Values from experiment

KTmF4 (P32, Z = 18, 293 K, diffraction) by measurement -> unit-cell volume 1744 Å³
ZrS (P-6m2, Z = 1, powder) by measurement -> unit-cell volume 35.43 Å³
Zn2Mg (MgZn2 type (C14), P63/mmc, 12 atoms per cell) by measurement -> unit-cell volume 200.8 Å³
Ho2Mn2O7 (Fd-3m, 88 atoms per cell, powder, X-ray diffraction) by measurement -> unit-cell volume 970 Å³
C6H5O (P21/c, Z = 4, 150 K, diffraction) by measurement -> unit-cell volume 491.9 Å³
Mn2As (P4/nmm, 6 atoms per cell, diffraction) by measurement -> unit-cell volume 89.18 Å³
LiH (Fm-3m, Z = 4, diffraction) by measurement -> unit-cell volume 68.17 Å³
MoTe2 (2H, P63/mmc, Z = 2) by measurement -> unit-cell volume 150.6 Å³
USbSe (P4/nmm, 6 atoms per cell, diffraction) by measurement -> unit-cell volume 151.2 Å³
UCo2Ge2 (I4/mmm, Z = 2, diffraction) by measurement -> unit-cell volume 158.1 Å³
MgS (zincblende, F-43m, 8 atoms per cell) by measurement -> unit-cell volume 177.5 Å³
HoMnGe (Pnma, Z = 4, diffraction) by measurement -> unit-cell volume 232.3 Å³